Simulation summary

At the HSE06 level, tetragonal AlInCu$_{2}$S$_{4}$ [I$\bar{4}$, #82] shows a V/N of 20 Å3/atom.
According to r2SCAN, NaMgScWO6 [P21] has a V/N of 11 Å3/atom.
According to r2SCAN, tetragonal Ti$_{7}$N$_{9}$ [P4/mmm, #123] has a V/N of 10 Å3/atom.
At the r2SCAN level, wurtzite-derived Zn$_{2}$PN$_{3}$ shows a V/N of 10 Å3/atom.
At the PBEsol level, monoclinic Au$_{5}$YBa$_{2}$S$_{6}$ [C2/m, #12] shows a V/N of 22 Å3/atom.
At the r2SCAN level, Ca4GeSi3 [Pmm2] shows a V/N of 24 Å3/atom.
According to r2SCAN, monoclinic In$_{2}$Pd$_{3}$Sb$_{2}$ [P2$_{1}$/c, #14] has a V/N of 22 Å3/atom.
At the HSE06 level, monoclinic InHf$_{2}$Te$_{4}$ [P2/m, #10] (uniaxial strain ε = +1% along [010]) shows a V/N of 34 Å3/atom.
In the lab, C4H2N2O4 (P21/c) at ambient pressure shows a volume of 10.12 Å³/atom (293 K, diffraction). At the r²SCAN+D3(BJ) level, monoclinic C$_{4}$H$_{2}$N$_{2}$O$_{4}$ [P2$_{1}$/c, #14] (at 1.5 gigapascals) shows a V/N of 9 Å3/atom.
At the r2SCAN level, orthorhombic GaPd$_{3}$O$_{6}$ [Cmmm, #65] shows a V/N of 11 Å3/atom.
According to r2SCAN, Sn4S7Se [R3m] has a V/N of 24 Å3/atom.
At the r2SCAN level, rhombohedral ScNi$_{3}$F$_{15}$ [R32, #155] shows a V/N of 15 Å3/atom.
As measured, unstrained NbC (Fm-3m) has a volume of 11.16 Å³/atom (diffraction). At the LDA level, B1 NbC (uniaxial strain ε = +0.75% along [111]) shows a V/N of 11 Å3/atom.
At the r2SCAN level, La2Sc3 [R-3m] shows a V/N of 29 Å3/atom.
At the PET-OMat-S (machine-learned potential) level, Ti3ZnCu2Ga6 [C2/m] shows a V/N of 15 Å3/atom.
According to PBEsol, trigonal TiCrSi$_{2}$C$_{4}$ [P3m1, #156] has a V/N of 11 Å3/atom.
Experimentally, OsS2 (Pa-3) has a volume of 14.79 Å³/atom (diffraction). At the PET-OMATPES (a learned potential that was trained on r²SCAN), at its own relaxed structure and not DFT's level, pyrite-type OsS$_{2}$ shows a V/N of 15 Å3/atom.
According to r2SCAN, orthorhombic NbSr$_{2}$O$_{3}$N [Cmcm, #63] has a V/N of 15 Å3/atom.
At the r²SCAN+rVV10 level, monoclinic C$_{11}$H$_{9}$ClCuN$_{9}$ [P2$_{1}$/m, #11] shows a V/N of 10 Å3/atom.
According to r2SCAN, orthorhombic Al$_{2}$MnPu [Cmcm, #63] has a V/N of 18 Å3/atom.
At the r2SCAN level, orthorhombic CuCoTi [Cmcm, #63] shows a V/N of 12 Å3/atom.
At the PBEsol level, triclinic CsSiSe$_{3}$ [P$\bar{1}$, #2] shows a V/N of 32 Å3/atom.
According to r²SCAN+U, orthorhombic W$_{3}$V$_{2}$O$_{14}$ [Pmmn, #59] has a V/N of 13 Å3/atom.
At the r2SCAN level, cubic ReU$_{3}$O$_{12}$ [Im$\bar{3}$m, #229] ((110) plane strained biaxially by +0.75%) shows a V/N of 17 Å3/atom.